[PBE0] HgZn5Se6 (No. 156), in the HgZn5S6 lattice: calculated E_g (direct) = 2.420 eV
[DD-PBE0] C14H14Cl2HgN2O (P-1): calculated E_g (direct) = 4.085 eV
[r2SCAN] LiLa2NbO6 (P21/c), +1% uniaxial strain along [001], other dimensions held: calculated E_g (direct) = 4.053 eV
[LDA] Ga2S3 (digallium trisulfide) (No. 70): calculated E_g (direct) = 0.717 eV; vs experiment: Ga2S3 (monoclinic, Cc): band gap 3.05 eV (single crystal, 300 K, thermoreflectance)
[DD-RSH-CAM] BiSeI (bismuth selenide iodide) (No. 11): calculated E_g (direct) = 2.284 eV; vs experiment: BiSeI (Pnma): smallest direct gap 1.39 eV (film, room-temperature photoluminescence peak)
[HISS] ScAgSnS3 (010) surface (No. 63), thickness t = 13.7 Å: calculated E_g (direct) = 2.393 eV
[HSE06] ordered Al0.75Ga0.25O (No. 1): calculated E_g (direct) = 3.715 eV
[PBEsol] K4NaLiB2P4 (No. 8), at 1 gigapascals: calculated E_g (direct) = 1.946 eV
[rVV10] BaTeSe2 (C2/c), (001) surface, 10.8 Å film: calculated E_g (direct) = 0.557 eV
[HSE06@PBE] MgZn2Se3 (No. 156): calculated E_g (direct) = 2.555 eV
[HSE06] Au2SbAsS4 (P1), -3% biaxial strain in the (010) plane, other dimensions held: calculated E_g (direct) = 2.160 eV
[HSE06] MgSc2HfN4 (No. 10): calculated E_g (direct) = 0.742 eV